When TaOI2 (#12) is calculated with hybrid DFT (HSE06), the calculated least direct gap is 1.86 eV. When CdTl2Te4 (#82) is calculated with PET-OMAD-S (machine-learned potential), the volume is 35 Å³/atom. We ran DFT (r2SCAN) on Mg3ZnO4 (Pm-3m) (-1% biaxial strain in the (001) plane) and found that its energy relative to the unstrained cell is 2.336 meV/atom and its mean in-plane stress, positive in tension is -3.586 GPa. We ran r2SCAN+rVV10 with independent particles and HSE06's gap, where absorption reaches 1 per μm on α-cesium tin bromide and found that its photon energy at which absorption reaches 1 per μm is 0.72 eV. We ran DFT (r2SCAN) on galena (PbS) (Fm-3m) and found that its mean mass of the heavier carrier is 0.20 mₑ. When Ba3SbI3 (Pm-3m) is calculated with r2SCAN+rVV10, the formation energy is -1.8 eV/atom. When CoCrHTeO6 (#7) is calculated with r2SCAN+U, the formation energy is -1.5 eV/atom. When aluminum monoselenide (AlSe) (#160) is calculated with r2SCAN+D4, the barrier to sliding is 0.87 meV/Å² and the barrier to sliding, at the harder gap if there are two is 0.87 meV/Å². When MnSnSe3 (#146) (+1% uniaxial strain along [0001]) is calculated with WC, the density of states within about 0.2 eV of the Fermi level is 0.416 states/eV per atom, the spin polarisation near the Fermi level is 13.98 % and the largest spin moment on one atom is 4.092 μB. When cubic lead(II) fluoride is calculated with PET-OMAD-S (machine-learned potential), the shear modulus (Hill average) is 19.09 GPa, the Young's modulus (Hill average) is 52.33 GPa, the elastic constant C11 is 95.65 GPa, the elastic constant C12 is 53.61 GPa, the elastic constant C44 is 17.90 GPa and the Poisson's ratio (Hill average) is 0.371. In the lab, it shows a shear modulus of 22.7 GPa (β), a Young's modulus of 60.6 GPa (β), a C11 of 88.8 GPa (fluorite, single crystal), a C12 of 47.2 GPa (cubic, single crystal, 300 K), a C44 of 24.54 GPa (cubic, single crystal, 300 K) and a Poisson's ratio of 0.33 (β). We ran DFT (r2SCAN) on ZrGeSb (#129) and found that its density is 7.45 g/cm³ and its states at Fermi level is 0.32 per eV per atom. When CaCdO2 (R-3m) is calculated with hybrid DFT (HSE06), the calculated least direct gap is 3.92 eV. Experiment gives Cd0.5Ca0.5O (alloy, Fm-3m) an optical gap of 2.83 eV. We ran r2SCAN, for the best-conducting or the mean polarisation on SrGaAl (#62) and found that its energy of the lowest plasmon for the best-conducting or the mean polarisation is 12.29 eV. When GaAl2PSb2 (#156) is calculated with DFT-PBEsol, the volume is 26 Å³/atom. We ran hybrid DFT (HSE06) on CsLaTe2 (#166) and found that its calculated least direct gap is 2.73 eV. When Mg2IrPt2Zn (#123) is calculated with r2SCAN, intrinsic part, bands filled at 300 K, the spin Hall conductivity in r2SCAN is 543 ħ/e S/cm and the spin Hall conductivity in r2SCAN with the spin along its own flow is 160 ħ/e S/cm. When Zn3Si2S7 (#136) is calculated with DFT (r2SCAN), the density is 3.09 g/cm³, the energy above competing phases is 8 meV/atom and the cohesive energy is 3.73 eV/atom. When Cs3TiF7 (#127) is calculated with DFT (r2SCAN), the calculated least direct gap is 3.61 eV. We ran DFT-PBEsol on a (001)-oriented surface of potassium fluoride (KF) (#225) (21.2 Å film) and found that its mean distance to the nearest neighbour is 2.637 Å, its distance between the film's outermost nuclei is 18.55 Å and its shortest distance between two atoms is 2.617 Å. When RaBa2WO6 (#87) is calculated with DFT (r2SCAN), the density is 7.46 g/cm³ and the cohesive energy is 5.88 eV/atom. When Li2NiSi (#216) is calculated with DFT (r2SCAN), the density is 3.67 g/cm³, the energy above competing phases is 43 meV/atom, the cohesive energy is 3.46 eV/atom and the states at Fermi level is 0.40 per eV per atom. When La3Zn2Ag (#164) is calculated with DFT (LDA), the density of states within about 0.4 eV of the Fermi level is 1.039 states/eV per atom. We ran PET-OMAD-S (machine-learned potential) on SiGe (#187) (remark: without LO-TO splitting) and found that its highest zone-center phonon is 447 cm-1. Experimentally, Si0.5Ge0.5 (diamond-type random alloy, Fd-3m) has a highest zone-centre phonon of 490 cm⁻¹ (film, 300 K, Raman scattering). We ran HSE06 with spin-orbit coupling on Pt3BrCl5 (#1) and found that its excess of the least direct gap over the band gap by HSE06 with spin-orbit coupling is 0.29 eV and its narrowing of HSE06's band gap by spin-orbit coupling is 0.03 eV.